Calculations on HfMo2O8 (space group P-3m1) with HSE06+D3 yield a highest Γ-point phonon frequency of the simulation cell of 1054 cm^-1. Experiment gives NiNa4TeO6 (P-1) a = 5.405, b = 5.668, c = 9.565 Å (293 K, X-ray diffraction, on the paper's own axes). With r2SCAN meta-GGA, we obtain for NiNa$_4$TeO$_6$ (space group P$\bar{1}$, no. 2) a lattice constant a of 5.396 Å, a b of 5.633 Å and a cell length c of 9.529 Å.